First-principles data

| compound | space group | system | theory | remark | result | measured |
|---|---|---|---|---|---|---|
| CaIr2Ge2 | I4/mmm | - | r2SCAN + spin-orbit coupling | The undoped crystal's own electrons and holes change the coefficient by 10 μV/K or more up to 10²¹ per cm³ at 300 K, up to 10²¹ at 600 K and up to 10²¹ at 900 K, and the second set's often at heavier doping and lower temperature too. Those values, of which some even have their sign reversed, hang on the overlap, and on giving electrons and holes the same relaxation time | undoped carriers of each sign (300 K) 4.5e+21 per cm³; undoped carriers of each sign (600 K) 4.5e+21 per cm³; undoped carriers of each sign (900 K) 4.6e+21 per cm³ | - |
| Ni<sub>2</sub>Co<sub>5</sub>Ge<sub>4</sub> | P3m1 | neutral nickel-site vacancy (14-fold site), 33-atom supercell | DFT-r2SCAN | - | density of states within about 0.4 eV of the Fermi level 0.599 states/eV per atom; spin polarisation near the Fermi level -31.29 %; net spin moment of the cell 19.22 μB; largest spin moment on one atom 2.040 μB | - |
| Li<sub>2</sub>GeO<sub>3</sub> (lithium metagermanate) | Cmc2<sub>1</sub> | oxygen-site vacancy, 8b lattice site, (x, y, z) = (0.15, 0.18, 0.4), growth limit where this defect forms most easily | r2SCAN with HSE06 band edges | further charges may be stable | formation energy with Fermi level in mid gap 0.62 eV | - |
| ScY<sub>3</sub>O<sub>6</sub> | R3 | - | DFT-PBEsol | - | calculated smallest direct gap 4.627 eV | - |
| Au<sub>2</sub>K<sub>2</sub>P<sub>2</sub>Se<sub>6</sub> | C2/m | positive charge carriers (holes) | HSE06 + spin-orbit coupling | - | highest power factor over relaxation time (300 K) 11 ×10¹⁰ W/(m K² s); highest power factor over relaxation time (600 K) 21 ×10¹⁰ W/(m K² s); highest power factor over relaxation time (900 K) 30 ×10¹⁰ W/(m K² s) | - |
| ordered In<sub>0.75</sub>Ga<sub>0.25</sub>As | P-4m2 | - | r2SCAN+D3(BJ) | - | calculated smallest direct gap 0.157 eV | In0.75Ga0.25As (alloy, F-43m): band gap = 0.57 eV (13 K, photoluminescence) |
| GdLaO<sub>2</sub> | R-3m | temperature: 300, grain: 50, mass of: O, mass: 40.0 | Boltzmann equation in r2SCAN, with O's mass set to 40 | without scattering by electrons or spins; metallic, and in good metals electrons carry most of the heat; the lattice part leaves out scattering by electrons, so may be too high | lattice thermal conductivity along b at 300 K by the Boltzmann equation in r2SCAN, with one element's mass changed 13.55 W/(m K); lattice thermal conductivity along c at 300 K by the Boltzmann equation in r2SCAN, with one element's mass changed 9.50 W/(m K); mean lattice thermal conductivity in grains of 50 nm at 300 K by the Boltzmann equation in r2SCAN, with one element's mass changed 6.41 W/(m K) | - |
| MgSiO3 | Pna21 | - | DFT-r2SCAN | - | energy above hull 7 meV/atom; cohesive energy 6.04 eV/atom; density 3.17 g/cm³ | MgSiO3 (enstatite, Pbca): density = 3.19 g/cm³ (initial density before shock) |
| Cu<sub>2</sub>CsBr<sub>3</sub> | Cmcm | positive charge carriers (holes) | HSE06 + spin-orbit coupling | - | Seebeck coefficient at 300 K (doping 1e+18 per cm³) 557 μV/K; Seebeck coefficient at 300 K (doping 1e+19 per cm³) 361 μV/K; Seebeck coefficient at 300 K (doping 1e+20 per cm³) 182 μV/K; Seebeck coefficient at 300 K (doping 1e+21 per cm³) 61 μV/K | - |
| ThAgNaBr<sub>6</sub> | P4<sub>2</sub>nm | - | r2SCAN+rVV10 | - | electrons per atom (filled shells, Ag 4d) 9.9; band centre from the valence band top (filled shells, Ag 4d) -1.76 eV; electrons per atom (filled shells, Th 6d) 2.1; electrons per atom (filled shells, Th 5f) 0.6; band centre from the valence band top (filled shells, Th 5f) -1.41 eV; electrons per atom (filled shells, Br 4p) 5.4 | - |
| RuCeAsO | P4/nmm | - | DFT-r2SCAN | - | net moment 0.21 μB/atom | - |
| V<sub>2</sub>Ga<sub>5</sub>/Ge(111) stack | - | - | r2SCAN with HSE06 band edges | this method failed its lab check | electron barrier 0.73 eV; hole barrier -0.07 eV | - |